Simulation summary

Task: estimate the HSE06 result for cesium beryllium chloride (Cs3BeCl5) (space group I4/mcm, no. 140).
Answer: computed lowest direct bandgap 6.70 eV and bandgap calculated with spin–orbit coupling (SOC) 6.68 eV

Q: What does r2SCAN give for calcium ferrite-type Sc2SrO4?
A: The mean on-site interatomic force constant (IFC) for Sr is 152 N/m, the mean on-site interatomic force constant (IFC) for Sc is 244 N/m and the mean on-site interatomic force constant (IFC) for O is 165 N/m.

Q: What does r2SCAN give for copper gallium aluminum oxide (Cu2GaAlO4) (space group P-3m1, no. 164)?
A: The energy above the convex hull is 10 meV per atom, the energy of cohesion is 5.09 eV per atom and the crystal density is 5.75 g cm⁻³.

Q: What does r²SCAN+rVV10 give for Ba2AsBr (space group R-3m, no. 166)?
A: The volume is 38.0 A^3/atom.

Task: estimate the r2SCAN result for intermetallic TaRh5In4 (space group P4/mmm, no. 123).
Answer: mean Ta Bader volume 13.4 Å^3, mean Rh Bader volume 18.0 Å^3 and mean In Bader volume 15.1 Å^3

Q: What does optB88-vdW give for AuAg3Sb4Te4 (space group P-1, no. 2) (P-1 ordered phase, 50% dissimilar pairs) (remark: doubtful: it includes the strain energy of another functional's geometry)?
A: The formation energy from the elements is 0.04 eV per atom.

Task: estimate the HSE06 + spin-orbit coupling result for n-type carriers in Sn7GeO16 (space group Immm, no. 71).
Answer: (PF/τ)_max (300 K) 2.0 ×10¹⁰ W/(m K² s), (PF/τ)_max (600 K) 5.6 ×10¹⁰ W/(m K² s) and (PF/τ)_max (900 K) 10 ×10¹⁰ W/(m K² s)

Q: What does r²SCAN+U give for magnesium cobalt fluoride (MgCoF4) (space group I-42m, no. 121)?
A: The conduction-band effective mass is 42.00 m₀.

Q: What does r2SCAN give for intermetallic TiFe2Pt9 (space group P4/mmm, no. 123) (remark: metallic, and in good metals electrons carry most of the heat)?
A: The ratio of bulk to shear moduli (K/G) is 2.45, the longitudinal acoustic velocity is 4.66 km s⁻¹, the sound velocity vT (shear mode) is 2.39 km s⁻¹, the vm is 2.68 km s⁻¹, the TD is 325 K and the κL,min is 0.87 W m-1 K-1.

Q: What does r2SCAN give for intermetallic Nb2V3Ni (space group R-3m, no. 166)?
A: The imaginary dielectric function ε2 (interband only) at 3 eV is 18 and the imaginary dielectric function ε2 (interband only) at 5 eV is 13.

Task: estimate the r2SCAN result for intermetallic CuAl (space group Pmma, no. 51).
Answer: formation energy from the elements -0.20 eV per atom
As measured, CuAl (C2/m) has a formation enthalpy of -9.8 kcal/mol (298 K).

Q: What does r2SCAN give for lanthanum rhodium iridium antimonide (La2Rh3IrSb4) (space group P-4m2, no. 115)?
A: The ρ × λ (worst axis) is 27.8 ×10⁻¹⁶ Ω m² and the transport spin polarisation is 7 %.

Task: estimate the r²SCAN+U result for VFeLaCaO6 (space group P1, no. 1).
Answer: vanadium 3d occupation number per atom 2.9, V 3d-band center vs. VBM (occupied states) -3.63 eV, oxygen 2p occupation number per atom 5.0 and O 2p-band center vs. VBM (occupied states) -3.46 eV

Task: estimate the r2SCAN result for Ca4SeTe3 (space group R3m, no. 160).
Answer: lowest q = 0 optical phonon frequency ν_opt (minus sign if imaginary) 16.87 cm^-1

Q: What does r2SCAN give for barium zirconium vanadium oxide (BaZrV2O8) (space group C2/m, no. 12)?
A: The energy separation between the two highest valence bands is 0.02 eV.

Q: What does r²SCAN+D3(BJ) give for SiBr3 (space group R-3, no. 148) (3 GPa)?
A: The computed lowest direct bandgap is 4.505 eV.

Task: estimate the r2SCAN result for intermetallic Mn9Ir4Pd7 (space group P4mm, no. 99).
Answer: bulk modulus K 169 GPa

Task: estimate the r2SCAN result for Ni4Pt5Ag (space group P4/mmm).
Answer: imaginary dielectric function ε2 (interband only) at 3 eV 11 and imaginary dielectric function ε2 (interband only) at 5 eV 5.1

Q: What does PBE0+SOC give for SnCsO6I (space group P312, no. 149)?
A: The lowest q = 0 optical phonon frequency ν_opt (minus sign if imaginary) is 50.96 cm^-1.

Q: What does r²SCAN with HSE06 band edges give for magnesium on the gallium site (Mg_{Ga}) in zinc indium gallium oxide (Zn3InGaO6) (space group R3m, no. 160) (remark: further charges may be stable)?
A: The ZPL position for electron capture by a center of charge 0 is 2.28 eV, the relaxation energy for electron capture in charge state 0 is 1.02 eV, the average vibrational quantum for electron capture by a centre of charge 0 is 43 meV, the lower bound on the HR factor for electron capture at charge 0 is 23.6, the classical electron capture barrier for charge state 0 is 0.39 eV and the peak emission energy Eem for electron capture at charge 0 (if radiative) is 1.26 eV.

Task: estimate the HSE06 result for N on S's site in Zn3SeS2 (space group Cc) (site 4a at 0.39 0.25 0.63).
Answer: (0/-1) level relative to the valence band maximum 0.10 eV and (0/-1) level's depth below the conduction band minimum 2.89 eV

Q: What does r²SCAN+rVV10 give for indium hafnium sulfide (InHfS2) (space group P3m1, no. 156)?
A: The mean In Bader volume is 31.1 Å^3, the mean Hf Bader volume is 12.1 Å^3 and the mean S Bader volume is 25.6 Å^3.

Task: estimate the r²SCAN+rVV10 result for the (10-2) surface of BaCaSb4 (space group Pm) (ending in Sb over CaSb and, on the other side, ending in Sb over Sb and Ba).
Answer: mean surface energy γ 0.49 J m⁻² and average tensile surface stress (τ11 + τ22)/2 0.8 N/m

Task: estimate the r²SCAN+rVV10 with HSE06 band edges result for MgCdTeSe (space group R3m).
Answer: p-type pinning energy E_pin(p) − E_VBM -0.39 eV and depth of the n-type pinning level below EC -0.14 eV

Task: estimate the r2SCAN result for intermetallic RuAl2 (space group I4/mmm, no. 139) (for T = 600 K).
Answer: Λ_median of heat-carrying phonons 12 nm, median speed of heat-carrying phonons 3.6 km s⁻¹ and median τ of heat-carrying phonons 3.3 ps

Q: What does PBEsol give for zirconium titanium silicide (ZrTiSi2) (space group Amm2, no. 38)?
A: The mean density of states in a window of roughly ±0.2 eV centred on EF is 0.326 states/eV per atom, the mean Fermi velocity ⟨vF⟩ is 3.830 10⁵ m/s, the Voigt–Reuss–Hill shear modulus is 93.79 GPa, the Young's modulus (Voigt–Reuss–Hill average) is 233.2 GPa, the direction-averaged Drude plasma frequency is 3.217 eV and the direction-averaged resistivity scaling figure of merit (ρ0λ) is 23.36 10⁻¹⁶ Ω m².

Task: estimate the r2SCAN result for strontium chromium nitride (Sr2CrN3) (space group P-1, no. 2).
Answer: strongest infrared line wavenumber 768 cm^-1, infrared intensity IIR of the strongest IR-active phonon 1807 km/mol, combined IR intensity of all vibrational modes 5306 km/mol and highest infrared-active longitudinal optical mode frequency 900 cm^-1

Task: estimate the r²SCAN+rVV10 result for Ba2SiS4 (space group Pnma, no. 62).
Answer: single-crystal elastic constant C44 11.7 GPa, single-crystal elastic constant C55 16.7 GPa and single-crystal elastic constant C66 25.8 GPa

Task: estimate the r2SCAN result for molybdenum oxide (MoO2) (space group Pnma, no. 62).
Answer: bulk modulus K 216 GPa

Q: What does r²SCAN+U give for barium nickel uranium oxide (Ba2NiUO6) (space group Fm-3m, no. 225) (remark: without LO-TO splitting)?
A: The maximum zone-center phonon frequency (no LO-TO splitting) is 740 cm^-1.
As measured, Ba2NiUO6 (Fm-3m) has a highest zone-centre phonon of 743 cm⁻¹ (powder, Raman).

Q: What does PBEsol give for intermetallic LiMgIr4Sn4 (space group P2_1/m, no. 11) (superlattice with a 2 + 2 repeat)?
A: The mean density of states in a window of roughly ±0.4 eV centred on EF is 0.411 states/eV per atom.

Q: What does r2SCAN give for barium molybdenum oxide (Ba3Mo2O9) (space group R-3c, no. 167) (for T = 300 K)?
A: The frequency ω at which the normalized cumulative κL of 100 nm grains reaches 50% is 43 cm^-1 and the frequency ω at which the normalized cumulative κL of 100 nm grains reaches 90% is 242 cm^-1.